DFT results

[r2SCAN meta-GGA] tetragonal LaPtPb₂Si (I4mm, No. 107), +2.4% [110] uniaxial strain: atomic volume = 24.9 Å^3/atom
[PET-OMat-S (machine-learned potential)] monoclinic lutetium scandate (LuScO₃) (P2₁/m, No. 11): lowest optical phonon frequency at Γ (imaginary shown as negative) = 106.9 cm⁻¹
[r2SCAN meta-GGA] La6Au2N (P21/c): total spin moment (SOC included) = 0.75 μB per formula unit
[the RPA on formation and cohesion (on r²SCAN's orbitals)] monoclinic LaZnAl (C2/m, No. 12): random-phase-approximation (RPA) formation energy = -0.455 eV atom⁻¹
[r²SCAN+rVV10 with HSE06 band edges] P63/mmc Sm(0001) on R3m GeTe(11-20) (remark: this method failed a lab check: a barrier's change between two metals on one substrate; 4f levels left out): electron Schottky barrier = 0.35 eV
[G0W0 from r²SCAN] Hf4CN3 (Pm-3m): G0W0 electron lifetime at 2 eV = 7.9 fs, λ_IMFP of electrons at an energy of 2 eV (G0W0) = 6.6 nm, λ_IMFP of electrons at an energy of 5 eV (G0W0) = 1.2 nm, G0W0 quasiparticle lifetime of holes 2 eV below the Fermi level = 10.2 fs, inelastic mean free path (IMFP) of 2 eV holes from G₀W₀ = 6.9 nm
[r2SCAN meta-GGA] Sr2Rh3Sn (R-3m): reflectance at a wavelength of 450 nm = 52 %, reflectance at a wavelength of 550 nm = 59 %, reflectance at a wavelength of 633 nm = 60 %, reflectance at a wavelength of 650 nm = 59 %
[HSE06+SOC] In₀.₆₈₇₅Al₀.₃₁₂₅P₀.₇₅Sb₀.₂₅/Al₀.₁₂₅In₀.₈₇₅As, coherently strained to (001)-oriented In₀.₇₅Al₀.₂₅As: barrier height for electrons going from the first layer to the second layer = -0.619 eV, barrier height for holes going from the first layer to the second layer = -0.003 eV, calculated bandgap of the first layer = 1.203 eV, calculated bandgap of the second layer = 0.581 eV
[r2SCAN meta-GGA] trigonal Ca₁₀(O₂)(PO₄)₆ (P3̄, No. 147) (remark: without LO-TO splitting): maximum zone-center phonon frequency (no LO-TO splitting) = 1138 cm⁻¹
[r2SCAN meta-GGA] hexagonal Hf₆ZnAl₂ (P6̄2m, No. 189): DOS(EF) = 0.77 per eV per atom
[r²SCAN with HSE06 band edges] Rb2NaAl6F21 (C2), Rb on Na's site (remark: By its imaginary polar vibration the perfect crystal would distort at 0 K, and these numbers are for the undistorted form): full width at half maximum of the emission band at 300 K for electron capture at charge +1 = 1.05 eV
[r²SCAN+D4] InGa5AlSb7 (Cm), neutral Sb vacancy (site 6 of 7), 28-atom cell, from the pure elements: E_f = 3.21 eV
[HSE06+D3] triclinic TaWReSe₆ (P1, No. 1): calculated energy gap = 1.35 eV
[r2SCAN meta-GGA] Bi3NbO8 (P-1): atomic volume = 14.4 Å^3/atom
[r2SCAN meta-GGA] orthorhombic TiV₂Ru (Immm, No. 71): absorption cross section per particle volume (C_abs/V) for a small sphere immersed in water, 400 to 700 nm = 8.4 μm²/μm³, absorption cross section per particle volume (C_abs/V) for a small sphere immersed in water, 700 to 1350 nm = 3.4 μm²/μm³
[r2SCAN meta-GGA] orthorhombic Zr₃Rh₂PdAlIn₂ (Amm2, No. 38): density of states within about 0.4 eV of the Fermi energy = 0.469 states/eV per atom
[r2SCAN meta-GGA] trigonal Sr₄Ru₂O₉ (P321, No. 150): 11 component of the elastic stiffness tensor in Voigt notation = 170 GPa, 12 component of the elastic stiffness tensor in Voigt notation = 69.4 GPa, 13 component of the elastic stiffness tensor in Voigt notation = 63.4 GPa, 33 component of the elastic stiffness tensor in Voigt notation = 131 GPa, 44 component of the elastic stiffness tensor in Voigt notation = 50.0 GPa, 14 component of the elastic stiffness tensor in Voigt notation = 0.0 GPa
[r2SCAN meta-GGA] tetragonal LaCuS₂ (P4̄2₁m, No. 113): atomic volume = 23.3 Å^3/atom [expt.: LaCuS2 (P21/c): volume = 20.86 Å³/atom (diffraction)]
[MACE-MPA-0 (machine-learned potential)] trigonal Mg₆Cu₂Pd (P3̄m1, No. 164): compression modulus = 55 GPa
[r²SCAN+rVV10] orthorhombic ordered Mg₀.₅Zn₀.₅Se (Pmc2₁, No. 26), 300 K: frequency at which the normalised accumulated lattice thermal conductivity reaches 50% = 45 cm⁻¹, frequency at which the normalised accumulated lattice thermal conductivity reaches 90% = 92 cm⁻¹
[HSE06 hybrid DFT] orthorhombic ordered Sn₀.₂₅Ge₀.₇₅S (Pmmm, No. 47): density of states within about 0.2 eV of the Fermi energy = 0.011 states/eV per atom
[r2SCAN meta-GGA] monoclinic SmTiO₃Cl (C2/m, No. 12) (remark: 4f levels left out): energy above the ground-state hull = 0.0 meV per atom, density = 5.02 g/cc
[r2SCAN meta-GGA] tetragonal HoBi₂O₄Cl (P4/mmm, No. 123): dNN(Bi–O) = 2.22 angstrom, dNN(Ho–O) = 2.36 angstrom, dNN(Bi–Cl) = 3.38 angstrom
[r²SCAN+D4] rhombohedral RbZn₂BO₃Cl₂ (R32, No. 155) (remark: without LO-TO splitting): maximum zone-center phonon frequency (no LO-TO splitting) = 1267 cm⁻¹